{"compound": "cubic NaBa4Sb3O12", "space_group": "No. 229", "method": "B3LYP", "high-frequency dielectric constant": 3.81}
{"compound": "Ga6P5Sb", "space_group": "Cm", "system": "(010) surface, 11.7 Å film", "method": "HISS", "surface ionization energy [eV]": 5.39}
{"compound": "CrNi2Si3", "space_group": "Pmc21", "method": "DFT (r2SCAN)", "B0 [GPa]": 193}
{"compound": "TiPtGa", "space_group": "P63/mmc", "method": "DFT (r2SCAN)", "magnetic moment [μB per atom]": 0.00}
{"compound": "monoclinic HfNF", "space_group": "No. 14", "system": "at 600 K", "method": "DFT (r2SCAN)", "phonon thermal conductivity (κph) [W/mK]": 3.5, "phonon thermal conductivity of the isotopically pure crystal [W/mK]": 3.5, "phonon thermal conductivity κph in grains of size 100 nm [W/mK]": 3.3, "phonon thermal diffusivity Dph [mm²/s]": 1.1, "CV/V [MJ/(m³ K)]": 3.11, "heat-capacity-weighted anharmonic linewidth (% of frequency)": 5.6}
{"compound": "tetragonal LaSF", "space_group": "No. 129", "method": "r²SCAN+rVV10", "mean atomic volume [A^3/atom]": 18.9, "expt.": "volume = 18.96 Å³/atom (diffraction)"}
{"compound": "trigonal MgTa2O6", "space_group": "No. 150", "system": "electrons in the conduction band", "method": "HSE06+SOC", "thermopower S with 1e+18 carriers/cm³ at 300 K [uV/K]": -657, "thermopower S with 1e+19 carriers/cm³ at 300 K [uV/K]": -459, "thermopower S with 1e+20 carriers/cm³ at 300 K [uV/K]": -260, "thermopower S with 1e+21 carriers/cm³ at 300 K [uV/K]": -72}
{"compound": "orthorhombic Ir2CoSi", "space_group": "No. 63", "method": "DFT (r2SCAN)", "real part of the dielectric constant at a wavelength of 633 nm": 3.4, "imaginary dielectric function ε2(633 nm)": 21}
{"compound": "ZnIn2SnP4", "space_group": "I-42m", "system": "(101) surface, ending in half a plane of Zn over P, from the bulk band edges", "method": "DFT (r2SCAN)", "surface ionization energy [eV]": 5.31}
{"compound": "K2NpPuS4", "space_group": "P2/m", "method": "r²SCAN+rVV10", "formation enthalpy [eV/atom]": -1.97}
{"compound": "Na2Zn2S3", "space_group": "C2/c", "method": "DFT (r2SCAN)", "formation enthalpy [eV/atom]": -1.13}
{"compound": "monoclinic CHN5O2", "space_group": "No. 4", "method": "r²SCAN+rVV10", "effective mass of electrons along the crystallographic b axis [m_0]": 3.5, "effective electron mass in the a direction [m_0]": 4.0}
{"compound": "tetragonal AgInGeTe4", "space_group": "No. 82", "system": "point defect Ge_In", "method": "r²SCAN+rVV10 with HSE06 band edges", "unpaired electron count at charge +1": 0.00, "unpaired electron count at charge 0": 1, "unpaired electron count at charge -1": 0.00}
{"compound": "Rh3Te2", "space_group": "Ibam", "method": "DFT (r2SCAN)", "real part of the dielectric constant at a wavelength of 633 nm": 2.6, "imaginary dielectric function ε2(633 nm)": 23}
{"compound": "tetragonal Hf3Si2", "space_group": "No. 127", "system": "at 300 K", "method": "DFT (r2SCAN)", "median mean free path of heat-carrying phonons [nm]": 160, "median heat-carrier speed [km/s]": 2.3, "τ_median of heat-conducting phonons [ps]": 78}
{"compound": "rhombohedral GaSi2P", "space_group": "No. 160", "method": "PBEsol, with HSE06's band energies", "percentage of hole resistivity due to acoustic phonon scattering (rounded to the nearest 5%) [%]": 15, "hole momentum relaxation time [fs]": 110, "c-axis hole mobility (tetragonal, trigonal or hexagonal crystal) [cm2/V·s]": 190, "hole mobility along the highest-mobility axis (full matrix elements) [cm2/V·s]": 620, "absolute value of the Seebeck coefficient S at p = 10¹⁸ cm⁻³ (p-type, same model) [uV/K]": 390, "hole DOS effective mass from the HSE06 band structure [m_0]": 0.59}
{"compound": "tetragonal Pd7BiP2", "space_group": "No. 139", "method": "DFT (r2SCAN)", "modulus of rigidity [GPa]": 28.7, "Young modulus [GPa]": 81.1, "negative ratio of transverse to axial strain": 0.41, "density [g/cm³]": 10.5, "bulk modulus (K) [GPa]": 152, "universal anisotropy index A^U": 2.7}
{"compound": "monoclinic TlCu2F4", "space_group": "No. 15", "method": "hybrid DFT (HSE06)", "largest absolute integrated magnetization in any Cu atomic sphere [μ_B]": 0.62}
{"compound": "orthorhombic YSeI", "space_group": "No. 59", "method": "SCAN+rVV10", "remark": "doubtful", "hole effective mass (harmonic mean over directions) [m_0]": 0.857}
{"compound": "AuGeSiP3", "space_group": "Cc", "method": "hybrid DFT (HSE06)", "computed minimum direct band gap [eV]": 0.56}
{"compound": "triclinic Sn12PoS23", "space_group": "No. 1", "method": "HSE06+D3", "mean atomic volume [A^3/atom]": 24.1}
{"compound": "monoclinic NaAgCdS2", "space_group": "No. 10", "method": "r²SCAN+rVV10", "modulus of rigidity [GPa]": 18, "Young modulus [GPa]": 46}
{"compound": "orthorhombic KZnNpS3", "space_group": "No. 63", "system": "Mössbauer hyperfine parameters of 237Np", "method": "r²SCAN+rVV10", "Np isomer shift δ (vs. NpAl2) [mm/s]": 23}
{"compound": "glassy O66.67Zr33.33", "system": "point defect Os_Zr, mean over sites", "method": "hybrid DFT (HSE06)", "remark": "this method missed its lab check; a learned potential made the glass", "vertical defect level above Ev, charge state +2 to +1 [eV]": 2.81, "unrelaxed charge transition level, energy below E_CBM, +2 → +1 in the +2 geometry [eV]": 2.40, "vertical defect level above Ev, charge state +1 to +2 [eV]": 0.37, "unrelaxed charge transition level, energy below E_CBM, +1 → +2 in the +1 geometry [eV]": 4.84, "vertical defect level above Ev, charge state +1 to 0 [eV]": 3.50, "unrelaxed charge transition level, energy below E_CBM, +1 → 0 in the +1 geometry [eV]": 1.71}
{"compound": "tetragonal Pd6ZnAs", "space_group": "No. 123", "method": "DFT (r2SCAN)", "average interband contribution to Im(ε) in the 800–2500 nm range": 46}
{"compound": "rhombohedral AlSiSe", "space_group": "No. 166", "system": "at 600 K", "method": "r²SCAN+rVV10", "median speed of the phonons responsible for heat conduction along the hardest heat-flow direction [km/s]": 1.6, "median lifetime of the phonons responsible for heat conduction along the hardest heat-flow direction [ps]": 41}
{"compound": "orthorhombic La6Zn5Bi", "space_group": "No. 65", "method": "DFT (r2SCAN)", "mean atomic volume [A^3/atom]": 27.8}
{"compound": "WAl", "space_group": "P4/nmm", "method": "DFT (r2SCAN)", "modulus of rigidity [GPa]": 124, "Young modulus [GPa]": 308}
{"compound": "tetragonal TaIr8", "space_group": "No. 139", "method": "DFT (r2SCAN)", "density of electronic states g(E) within roughly 0.2 eV on either side of the Fermi level [states/eV per atom]": 0.836}
{"compound": "Sr2EuSbO6", "space_group": "R-3", "method": "r²SCAN shifted to the HSE06 gap", "no(589 nm)": 1.84, "refractive index nc at 589 nm": 1.83}
{"compound": "monoclinic Na2Cr2HfS6", "space_group": "No. 12", "method": "DFT (r2SCAN)", "formation enthalpy [eV/atom]": -1.43}
{"compound": "tetragonal LaMgCoGe2", "space_group": "No. 119", "method": "DFT (r2SCAN)", "mean atomic volume [A^3/atom]": 19.8}